DFT results

| Formula | Symmetry | System | experimental value | Method | Result |
|---|---|---|---|---|---|
| WAl2As4 | P2_1, #4 | - | - | PET-MAD, harmonic, on a structure that the potential relaxed and DFT didn't | MLIP ratio of the top to the bottom of the first phonon gap (1 if gapless) 1.03; vibrational zero-point energy calculated with a machine learning force field 39.4 meV/atom; vibrational entropy at 298 K from a machine-learning potential 200.2 J/(mol K) |
| YbSnTeO6 | P312, #149 | - | - | r²SCAN | energy above the hull (EAH) 116 meV/atom; atomisation energy per atom 4.68 eV atom⁻¹; N(EF) 0.45 per eV per atom; Sommerfeld parameter γ from the bare DOS at EF 9.45 mJ/(mol K²); calculated density 7.07 g/cm3; formation energy E_f calculated with spin–orbit coupling (SOC) -1.942 eV atom⁻¹ |
| MgCuZn11 | C2/m | - | - | r²SCAN | energy above the hull (EAH) 37 meV/atom; atomisation energy per atom 1.71 eV atom⁻¹; N(EF) 0.33 per eV per atom; Sommerfeld parameter γ from the bare DOS at EF 10.1 mJ/(mol K²); calculated density 7.02 g/cm3 |
| V3W3Mo2 | Immm, #71 | - | - | r²SCAN | energy above the hull (EAH) 16 meV/atom; atomisation energy per atom 6.24 eV atom⁻¹; N(EF) 0.49 per eV per atom; Sommerfeld parameter γ from the bare DOS at EF 9.28 mJ/(mol K²); calculated density 12.63 g/cm3; formation energy E_f calculated with spin–orbit coupling (SOC) -0.088 eV atom⁻¹ |
| CrCo2Ni | P4/mmm | - | - | r²SCAN | energy above the hull (EAH) 131 meV/atom; atomisation energy per atom 4.28 eV atom⁻¹; N(EF) 0.67 per eV per atom; Sommerfeld parameter γ from the bare DOS at EF 6.32 mJ/(mol K²); calculated density 8.54 g/cm3 |
| (1 1 1) CrCo3 surface | Pm-3m, #221 | thickness t = 4.0 Å | - | PBEsol+DMFT | coefficient of the T-linear term in the electronic heat capacity 35.604 mJ/(mol K²) |
| CoPdRh2O6 | Cmmm, #65 | - | - | r2SCAN+U | energy above the hull (EAH) 60 meV/atom; N(EF) 0.50 per eV per atom; Sommerfeld parameter γ from the bare DOS at EF 11.9 mJ/(mol K²); calculated density 7.12 g/cm3 |
| Mg6Ag2In | Immm | - | - | r²SCAN | energy above the hull (EAH) 41 meV/atom; atomisation energy per atom 2.16 eV atom⁻¹; N(EF) 0.31 per eV per atom; Sommerfeld parameter γ from the bare DOS at EF 6.66 mJ/(mol K²); calculated density 4.09 g/cm3 |
| FeGaGe | Fddd, #70 | - | - | r2SCAN+DMFT at 600 K with a fixed double counting | smaller of the magnetic-ion shares of the valence and conduction band edge states in DMFT, taken as 0 when no gap exists or a wide band sets it 0.00 %; electronic heat capacity coefficient by DMFT 27.6 mJ/(mol K²) |
| Ti6Mn6Co3Ga2Si | P-3m1 | double counting: fixed, bands: pbesol, kelvin: 600 | - | PBEsol+DMFT at 600 K with a fixed double counting | smaller of the magnetic-ion shares of the valence and conduction band edge states in DMFT, taken as 0 when no gap exists or a wide band sets it 0.00 %; electronic heat capacity coefficient by DMFT 101 mJ/(mol K²) |
| Sc2Ni3 | Immm, #71 | - | - | r²SCAN | energy above the hull (EAH) 56 meV/atom; atomisation energy per atom 4.83 eV atom⁻¹; N(EF) 1.08 per eV per atom; Sommerfeld parameter γ from the bare DOS at EF 12.75 mJ/(mol K²); calculated density 5.93 g/cm3 |
| silver(I) phosphate (Ag3PO4) | Pmn2_1, #31 | - | Ag3PO4 (P-43n): heat capacity = 37.5 cal/(mol K) (293 to 325 K, mean over temperature range) | r²SCAN | molar heat capacity at constant volume at 50 K 60.8 J/(mol K); molar heat capacity at constant volume at 100 K 96.0 J/(mol K); molar heat capacity at constant volume at 200 K 132.8 J/(mol K); molar heat capacity at constant volume at 298 K 153.6 J/(mol K); molar heat capacity at constant volume at 600 K 182.4 J/(mol K); molar heat capacity at constant volume at 1000 K 192.8 J/(mol K) |
| BaSrAuN | Cmcm | - | - | r2SCAN+rVV10 | molar heat capacity at constant volume at 50 K 46.4 J/(mol K); molar heat capacity at constant volume at 100 K 71.2 J/(mol K); molar heat capacity at constant volume at 200 K 88.8 J/(mol K); molar heat capacity at constant volume at 298 K 94.4 J/(mol K); molar heat capacity at constant volume at 600 K 98.4 J/(mol K); molar heat capacity at constant volume at 1000 K 99.2 J/(mol K) |
| NiTiVS4 | Imma | - | - | r²SCAN | energy above the hull (EAH) 11 meV/atom; atomisation energy per atom 4.87 eV atom⁻¹; N(EF) 0.33 per eV per atom; Sommerfeld parameter γ from the bare DOS at EF 5.53 mJ/(mol K²); calculated density 3.97 g/cm3 |
| La2Mg16Al | R3m | - | - | r²SCAN | energy above the hull (EAH) 19 meV/atom; atomisation energy per atom 2.14 eV atom⁻¹; N(EF) 0.29 per eV per atom; Sommerfeld parameter γ from the bare DOS at EF 13.1 mJ/(mol K²); calculated density 2.50 g/cm3 |
| PdPu2N2 | I4/mmm, #139 | - | - | r²SCAN | energy above the hull (EAH) 0.0 meV/atom; atomisation energy per atom 5.30 eV atom⁻¹; N(EF) 0.19 per eV per atom; Sommerfeld parameter γ from the bare DOS at EF 2.20 mJ/(mol K²); calculated density 13.03 g/cm3; formation energy E_f calculated with spin–orbit coupling (SOC) -1.276 eV atom⁻¹ |
| RhSn2 | Cmce, #64 | - | - | r²SCAN | S_vib(50 K) 13.5 J/(mol K); S_vib(100 K) 43.5 J/(mol K); S_vib(200 K) 87.6 J/(mol K); S_vib(298 K) 115.8 J/(mol K); S_vib(600 K) 167.4 J/(mol K); S_vib(1000 K) 205.2 J/(mol K) |
| TiNb2Ir9 | P-3m1 | - | - | PBEsol | isotropically averaged linear thermal expansion coefficient (TEC) at 300 K 6.086 10⁻⁶/K; Grüneisen parameter at 300 K 2.274; molar heat capacity at constant pressure and 300 K 291.0 J/(mol K); entropy at 298.15 K 393.7 J/(mol K) |
| Zr6CrSb2 | P-62m, #189 | - | - | PBEsol+DMFT | coefficient of the T-linear term in the electronic heat capacity 17.892 mJ/(mol K²) |
| rock-salt titanium(IV) carbide (TiC) | - | - | standard entropy = 24.2 J/(mol K) (298.15 K) | PBEsol, harmonic | edge ratio ν_high/ν_low of the lowest-frequency vibrational band gap calculated with PBEsol (1 if no gap opens) 1.15; zero-point vibrational energy calculated with PBEsol 84.7 meV/atom; PBEsol vibrational entropy S_vib at 298 K 24.0 J/(mol K); harmonic volumetric specific heat at 298 K calculated with PBEsol 2.82 MJ/(m³·K) |
| Y4Ta2Sn3C3 | C2/c, #15 | - | - | r²SCAN | energy above the hull (EAH) 106 meV/atom; atomisation energy per atom 6.07 eV atom⁻¹; N(EF) 0.34 per eV per atom; Sommerfeld parameter γ from the bare DOS at EF 9.6 mJ/(mol K²); calculated density 7.89 g/cm3; formation energy E_f calculated with spin–orbit coupling (SOC) -0.654 eV atom⁻¹ |
| Ni6Ge2Sb | P-62m, #189 | - | - | r²SCAN | energy above the hull (EAH) 115 meV/atom; atomisation energy per atom 4.38 eV atom⁻¹; N(EF) 0.32 per eV per atom; Sommerfeld parameter γ from the bare DOS at EF 6.75 mJ/(mol K²); calculated density 9.08 g/cm3; formation energy E_f calculated with spin–orbit coupling (SOC) -0.136 eV atom⁻¹ |
| Mn9Co7 | Pm-3m | - | - | r²SCAN | energy above the hull (EAH) 56 meV/atom; atomisation energy per atom 4.03 eV atom⁻¹; N(EF) 0.62 per eV per atom; Sommerfeld parameter γ from the bare DOS at EF 23.4 mJ/(mol K²); calculated density 7.96 g/cm3 |
| YRh4Ga2Al | R-3m, #166 | - | - | r²SCAN | energy above the hull (EAH) 41 meV/atom; atomisation energy per atom 5.28 eV atom⁻¹; N(EF) 0.24 per eV per atom; Sommerfeld parameter γ from the bare DOS at EF 4.56 mJ/(mol K²); calculated density 9.21 g/cm3 |
| MnP-type nickel monosilicide (NiSi) | Pnma, #62 | - | Sommerfeld coefficient = 1.73 mJ/(mol K²) | PBEsol+DMFT | coefficient of the T-linear term in the electronic heat capacity 1.186 mJ/(mol K²) |
| BaCoIn3 | Pm-3m, #221 | - | - | r²SCAN | energy above the hull (EAH) 176 meV/atom; atomisation energy per atom 3.07 eV atom⁻¹; N(EF) 0.28 per eV per atom; Sommerfeld parameter γ from the bare DOS at EF 3.25 mJ/(mol K²); calculated density 6.95 g/cm3 |
| Co2Be9Ge | P-4m2, #115 | double counting: fixed, bands: r2scan, kelvin: 600 | - | r2SCAN+DMFT at 600 K with a fixed double counting | smaller of the magnetic-ion shares of the valence and conduction band edge states in DMFT, taken as 0 when no gap exists or a wide band sets it 0.00 %; electronic heat capacity coefficient by DMFT 4 mJ/(mol K²) |
| Au3GaSn | P2_1/m, #11 | - | - | r²SCAN | energy above the hull (EAH) 44 meV/atom; atomisation energy per atom 3.37 eV atom⁻¹; N(EF) 0.34 per eV per atom; Sommerfeld parameter γ from the bare DOS at EF 3.95 mJ/(mol K²); calculated density 12.77 g/cm3; formation energy E_f calculated with spin–orbit coupling (SOC) -0.104 eV atom⁻¹ |
| ScZr3N | Pm-3m, #221 | - | - | r²SCAN | minimum optical phonon frequency ω_min at the Γ point (imaginary modes negative) 133.0 cm^-1; isotropically averaged linear thermal expansion coefficient (TEC) at 300 K 6.236 10⁻⁶/K; Grüneisen parameter at 300 K 1.200; molar heat capacity at constant pressure and 300 K 115.40 J/(mol K); entropy at 298.15 K 147.70 J/(mol K) |
| CaEu2YbAs2O | Immm | - | - | r²SCAN | energy above the hull (EAH) 4 meV/atom; atomisation energy per atom 4.39 eV atom⁻¹; N(EF) 0.25 per eV per atom; Sommerfeld parameter γ from the bare DOS at EF 4.06 mJ/(mol K²); calculated density 6.87 g/cm3; formation energy E_f calculated with spin–orbit coupling (SOC) -1.952 eV atom⁻¹ |
| Mg3RuRh2Ga3 | P-62m, #189 | - | - | r²SCAN | energy above the hull (EAH) 72 meV/atom; atomisation energy per atom 3.87 eV atom⁻¹; N(EF) 0.37 per eV per atom; Sommerfeld parameter γ from the bare DOS at EF 7.74 mJ/(mol K²); calculated density 7.02 g/cm3 |
| MnCoRh2 | P4/mmm, #123 | - | - | r²SCAN | energy above the hull (EAH) 20 meV/atom; atomisation energy per atom 4.91 eV atom⁻¹; N(EF) 0.62 per eV per atom; Sommerfeld parameter γ from the bare DOS at EF 5.88 mJ/(mol K²); calculated density 9.77 g/cm3 |